Within HSE06 hybrid DFT, hexagonal NiSrO3 in #186 is found to have a formation energy per atom of -1.75 eV/atom.
Within r2SCAN meta-GGA, tetragonal Sn4Au4Zr2Hf in #121 is found to have a formation energy per atom of -0.49 eV/atom.
orthorhombic Ga3PdSc4 in #25 was studied in r2SCAN meta-GGA, where its formation energy per atom equals -0.72 eV/atom.
Within r2SCAN meta-GGA, tetragonal ZnCoGe in #129 is found to have a formation energy per atom of -0.05 eV/atom.
Within r2SCAN+rVV10, SrLa2PbO6 in R-3 is found to have a formation energy per atom of -2.79 eV/atom.
Within r2SCAN+rVV10, trigonal ScMgLiBr6 in #163 is found to have a formation energy per atom of -1.80 eV/atom.
rhombohedral ScLiSeTe in #160 was studied in r2SCAN meta-GGA, where its formation energy per atom equals -1.60 eV/atom.
Within r2SCAN meta-GGA, zincblende Ge0.5Si0.5 in #216 is found to have a formation energy per atom of 0.01 eV/atom.
Within vdW-DF-cx, trigonal Nb4Ta2C3N3 in #156 is found to have a formation energy per atom of -0.99 eV/atom.
Sc2PdB6 in Pbam was studied in r2SCAN meta-GGA, where its formation energy per atom equals -0.63 eV/atom.
Within r2SCAN meta-GGA, rhombohedral BiAgO3 in #148 is found to have a formation energy per atom of -0.66 eV/atom.
tetragonal AlHf4Ge7 in #119 was studied in r2SCAN meta-GGA, where its formation energy per atom equals -0.50 eV/atom.
tetragonal AlRbF4 in #140 was studied in r2SCAN meta-GGA, where its formation energy per atom equals -3.65 eV/atom.
Within DFT (PBEsol), Heusler InZrPd2 is found to have a formation energy per atom of -0.73 eV/atom.
Within r2SCAN meta-GGA, monoclinic AuRb2PO4 in #9 is found to have a formation energy per atom of -1.90 eV/atom.
monoclinic CsSbBr4 in #14 was studied in r2SCAN+rVV10, where its formation energy per atom equals -1.16 eV/atom.
monoclinic SnMgCu2S2Se2 in #5 was studied in GAM, where its formation energy per atom equals -0.39 eV/atom.
Within DFT (PBEsol), tetragonal ordered AlAs0.75Sb0.25 in #115 is found to have a formation energy per atom of -0.34 eV/atom.
monoclinic In2Ir2Sr in #11 was studied in r2SCAN meta-GGA, where its formation energy per atom equals -0.37 eV/atom.
Ru2NiAl3 in P4/mmm was studied in PET-OMat-S (machine-learned potential), where its formation energy per atom equals -0.67 eV/atom.
tetragonal Zn2AuTi3 in #99 was studied in vdW-DF3-opt1, where its formation energy per atom equals -0.26 eV/atom.
Within WC, cubic NbHfSrKO6 in #216 is found to have a formation energy per atom of -3.22 eV/atom.
CoPt3Ni3 in Imm2 was studied in SevenNet-0 (machine-learned potential), where its formation energy per atom equals 0.01 eV/atom.
Within r2SCAN meta-GGA, orthorhombic GaIn4AsSb4 in #44 is found to have a formation energy per atom of -0.25 eV/atom.
rhombohedral ZnYPO in #166 was studied in r2SCAN+rVV10, where its formation energy per atom equals -2.11 eV/atom.
monoclinic VNO in #14 was studied in DFT (PBEsol), where its formation energy per atom equals -1.44 eV/atom.
Within r2SCAN meta-GGA, tetragonal Ru2VMg in #123 is found to have a formation energy per atom of -0.27 eV/atom.
Within r2SCAN meta-GGA, orthorhombic PdTaGe in #62 is found to have a formation energy per atom of -0.40 eV/atom.
Within r2SCAN+U, CuAs2O6 in P42/mnm is found to have a formation energy per atom of -1.17 eV/atom.
When Cu3Pt (Pm-3m) is measured, the formation enthalpy is -43.2 kJ/mol, or -0.112 eV per atom. Within HSEsol, L12 Cu3Pt is found to have a formation energy per atom of -0.17 eV/atom.
orthorhombic Cu2Pt5Si in #55 was studied in r2SCAN meta-GGA, where its formation energy per atom equals -0.37 eV/atom.
Within r2SCAN+rVV10, rhombohedral Ca7PoBr12 in #148 is found to have a formation energy per atom of -2.20 eV/atom.